Crystal	Symmetry	Case	Functional	Remark	Result	observed
hieratite (potassium fluorosilicate)	-	-	r2SCAN+U, at the ground state's structure	-	Eu²⁺ 5d level depth below the CBM (est.) 0.86 eV	-
Cs3InF6	Fm-3m	-	r²SCAN	-	calculated Eg^dir 6.52 eV	-
tin(II) sulfide (SnS)	Pnma, #62	-	r2SCAN with independent particles and G0W0's gap, where absorption reaches 1 per μm	by direct transitions alone, 0.24 eV above the indirect gap	optical absorption edge taken at α = 1 μm⁻¹ 1.31 eV	-
Al2CGe	P6_3/mmc, #194	-	r²SCAN	without LO-TO splitting	ω_max(Γ) 622 cm⁻¹	-
BaHgSe2	Pmc2_1, #26	-	HSEsol	-	volume per atom 30 A^3/atom	volume 30.76 Å³/atom (153 K, diffraction)
TlHg3O2F3	Pc, #7	-	r2SCAN+rVV10	-	formation enthalpy -1.2 eV/atom	-
NaAgF2	R-3m, #166	-	r²SCAN	-	formation enthalpy -2.0 eV/atom	-
K2NbWO6	Fm-3m, #225	-	GGA-PBE	-	formation enthalpy -2.3 eV/atom	-
MgNb2B6	P6/mmm, #191	-	r²SCAN	-	magnetization M 0.0 μB per atom	-
TiSnS2	R-3m, #166	-	r²SCAN	-	mass per unit volume 4.51 g/cm3; energy above the lowest-energy combination of other phases 34 meV/atom; E_coh 4.58 eV/atom; DOS(EF) 0.57 per eV per atom	-
CsMnTe2	I-4m2, #119	-	r2SCAN, from the Fermi surface	-	average unscreened plasma frequency 1.96 eV	-
CrZrF6	P-1, #2	-	r2SCAN+U	-	mass per unit volume 3.35 g/cm3; energy above the lowest-energy combination of other phases 35 meV/atom	-
ScMnZn	P4_122, #91	-	r²SCAN	-	mass per unit volume 5.41 g/cm3; energy above the lowest-energy combination of other phases -14 meV/atom; E_coh 3.20 eV/atom; DOS(EF) 0.73 per eV per atom	-
lithium zinc niobate (LiZnNbO4)	P4_122, #91	-	r²SCAN	-	volume per atom 11 A^3/atom	volume 11.09 Å³/atom (diffraction)
HfO2: monoclinic HfO2 with 1 O and 3 H added, in charge state −1, structure 81a263	-	-	r²SCAN	-	energy change from the start -3.26 eV	-
RhPdBe2	Cmmm, #65	-	r²SCAN	-	mass per unit volume 8.75 g/cm3; energy above the lowest-energy combination of other phases -9 meV/atom; E_coh 4.95 eV/atom; DOS(EF) 0.24 per eV per atom	-
Sr8Al12O21Te2	P1, #1	-	r²SCAN	-	magnetization M 0.0 μB per atom	-
SrMgSi	P4/nmm, #129	-	r²SCAN	-	mass per unit volume 3.00 g/cm3; energy above the lowest-energy combination of other phases -76 meV/atom; E_coh 3.20 eV/atom; DOS(EF) 0.03 per eV per atom	-
Mg2Hg2Al	P3, #143	-	GGA-PBEsol	-	volume per atom 20 A^3/atom	-
MnCrAsO6	P312	-	r²SCAN	-	maximum on-site magnetic moment 2.41 μ_B; saturation magnetisation μ_0M_s 0.00 T; energy gain of the FM state over the most stable alternative spin configuration -30 meV per magnetic atom	-
K4H3Cl	Pm-3m, #221	-	GGA-PBEsol	-	volume per atom 25 A^3/atom	-
Pt5Pd2NiSi8	Pm, #6	-	r²SCAN	-	average DOS within approximately ±0.4 eV of the Fermi level 0.258 states/eV per atom	-
vanadium monoxide (VO)	Pbcm, #57	transition: Néel	r2SCAN+U fit to orders	-	paramagnetic Curie temperature θp by total-energy mapping of magnetic orders -2755 K	-
SnSi3	P-4m2	-	r²SCAN	-	a-axis lattice constant 4.031 Å; unit cell dimension c 5.755 Å	-
Ag3SbS4	R3c, #161	-	r²SCAN	-	formation enthalpy -0.2 eV/atom	-
TlMgF3	Pm-3m	(100) surface, another cut	r²SCAN	-	E_surf 0.5 J/m^2	-
Li2BaGe	Pmmn, #59	-	HSE06	-	calculated energy band gap 0.0 eV	-
W2Ga5	P4/mbm, #127	-	r2SCAN+rVV10	-	volume per atom 16 A^3/atom	-
Nb2CP	P6_3/mmc, #194	-	BLYP	-	volume per atom 14 A^3/atom	-
MoSSe	P-6m2	P substituting for Se (site 1 of 2), 1 in 12	PBE+D3(BJ)	-	energy of substitution 1.2 eV	-
Hf2ZrTaN4	I-4m2, #119	-	SevenNet-l3i5 (machine-learned potential)	-	volume per atom 12 A^3/atom	-
PbBiO2I	Imma	-	HSE06	-	formation enthalpy -0.7 eV/atom	-